Simulation summary

LiZr2N3 (lithium zirconium nitride) in Cmcm, #63 was studied in r2SCAN, of the electrons alone, at long wavelengths, where its refractive index (RI) equals 2.745 and its optical birefringence equals 0.221.
Within r2SCAN+U, MnTc2O4 (manganese technetium oxide) in Fd-3m, #227 is found to have a theoretical density of 6.40 g cm⁻³, a decomposition energy (negative if stable) of 181 meV per atom and a DOS at EF of 0.39 per eV per atom.
Ca3Sb2Te2S4 in R-3m was studied in HSE06, where its computed smallest direct band-gap energy Eg,dir equals 1.54 eV.
YTa2N2 (yttrium tantalum nitride) in P-3m1, #164 was studied in r2SCAN, where its volume equals 13.5 Å³/atom.
Pd5In4Ga intermetallic in P4/mmm, #123 was studied in r2SCAN, where its volume equals 16.9 Å³/atom.
TiCoSi (titanium cobalt silicide) in Pnma, #62 (double counting: fixed, kelvin: 600) was studied in PBEsol+DMFT at 600 K with a fixed double counting, paramagnetic, where its DMFT spectral gap in the paramagnetic state equals 0.0 eV, its effective mass enhancement from dynamical mean-field theory equals 1.3, its γ per formula unit (DMFT) equals 8.9 mJ/(mol K²), its largest long-lived local moment along one axis in paramagnetic DMFT equals 0.2 μ_B and its maximum root-mean-square z component of the instantaneous local moment in DMFT equals 1.62 μ_B.
Within r2SCAN+rVV10, Hg2GeTe4 in I-4, #82 is found to have a theoretical density of 7.17 g cm⁻³, a decomposition energy (negative if stable) of -17 meV per atom and a cohesive energy of 2.35 eV per atom.
Within PBEsol, CdHgSe2 in P3m1 is found to have a lowest q = 0 optical phonon frequency ν_opt (minus sign if imaginary) of 24.80 1/cm.
Bi2Th3O7Se2 in P4/nmm was studied in r2SCAN+rVV10, where its formation energy per atom equals -2.99 eV per atom.
Within mBJ, chalcopyrite copper iron sulfide is found to have a computed mBJ band gap indirectness (E_dir − Eg) of 0.13 eV.
Within r2SCAN+rVV10, aluminum oxybromide in Pca21, #29 is found to have a formation energy per atom of -2.40 eV per atom.
CdMnAsCl in R3m, #160 was studied in PBE (remark: not the ground state), where its formation energy per atom equals -0.23 eV per atom.
Within r2SCAN+U, MnFeTeO6 in P42nm, #102 is found to have a formation energy per atom of -1.57 eV per atom.
lutetium(III) telluride in R-3m, #166 was studied in r2SCAN+rVV10, where its theoretical density equals 7.43 g cm⁻³, its decomposition energy (negative if stable) equals 72 meV per atom and its cohesive energy equals 4.82 eV per atom. As measured, Lu2Te3 (Fddd) has a density of 7.8 g/cm³.
Within GW (G₀W₀@PBE), HZO in Cmmm, #65 ((001) plane strained biaxially by +0.5%) is found to have a computed direct gap Eg,dir of 5.102 eV.
Within r2SCAN+rVV10, RbCuBr3 (rubidium copper bromide) in I4/mcm, #140 is found to have a K0 of 22 GPa.
Within HSE06, Na2TiO3 (sodium titanium oxide) in C2/c, #15 is found to have a computed Eg of 3.94 eV.
Within GFN1-xTB (tight binding), AlInP2 (aluminum indium phosphide) in P-4m2, #115 is found to have a volume of 23.8 Å³/atom.
A sheet of PtSe2 (two layers, parallel, Se over a deeper Se) was studied in PET-OMat-S+D3(BJ) (machine-learned potential), where its bilayer E_bind per unit area equals 0.646 J/m².
Zr2BCl2 in P-3m1, #164 was studied in optB86b-vdW, where its magnetic moment equals 0.00 μB per atom.
Within PBE, U2SbN2 in I4/mmm, #139 is found to have a magnetic moment of 0.60 μB per atom.
Cs2SnBiAs in C2/m was studied in r2SCAN, where its formation energy per atom equals -0.51 eV per atom.
Within PET-OMAD-S (machine-learned potential), rosiaite-type lead metaantimonate is found to have a C44 of 36.63 GPa, a Hill-averaged Poisson ratio of 0.308, an isotropic aggregate VP of 4.738 km s⁻¹, a S-wave velocity of the polycrystalline material of 2.494 km s⁻¹ and a θD from elastic constants of 338.6 K.
Ti3Co3BeB2 (titanium cobalt beryllium boride) in P-62m, #189 was studied in r2SCAN, where its formation energy per atom equals -0.59 eV per atom.
Within r2SCAN, Ta2MoH2 (tantalum molybdenum hydride) in Imm2, #44 is found to have a frequency of the highest optical mode at q = 0 neglecting LO–TO splitting of 1512 1/cm, a wavenumber of the softest optical phonon of 120 1/cm and a H vibrational wavenumber (in phase with its own images) of 1305 1/cm.
RbBaAsO4 in C2/m, #12 was studied in HSE06, where its magnetic moment equals 0.00 μB per atom.
Within r2SCAN, Zr2Se2S in C2/m, #12 is found to have a magnetic moment of 0.00 μB per atom.
Within PBE+D4, wurtzite indium nitride in P63mc, #186 ((0001) plane strained biaxially by -3%) is found to have a strain-induced change in total energy of 22.61 meV per atom and an average in-plane stress (σxx + σyy)/2 (tensile > 0) of -7.862 GPa.
FeF2 in P-3m1 was studied in r2SCAN+rVV10, where its magnetic moment equals 0.00 μB per atom. In experiments on FeF2 (amorphous), the saturation moment per atom is 1.3 μB (film, approximate; saturated at high field, below 21 K, magnetization).
AgPt intermetallic in P4/mmm, #123 was studied in vdW-DF-cx (remark: doubtful), where its density of states within about 0.4 eV of the Fermi energy equals 0.642 states/eV per atom.
Within vdW-DF3-opt2, rhombohedral Sb2Te3 in R-3m is found to have a volume of 32.5 Å³/atom. In the lab, Sb2Te3 (R-3m) shows a volume of 31.24 Å³/atom (diffraction).
Within r2SCAN+D4, LaBiOSe2 in P21/m, #11 is found to have a volume of 25.1 Å³/atom.